Q: What does HSE06 give for α-copper gallium oxide?
A: The computed minimum direct band gap is 3.82 eV.
When CuGaO2 (Pna21) is measured, the band gap is 1.47 eV (powder, diffuse reflectance absorption edge).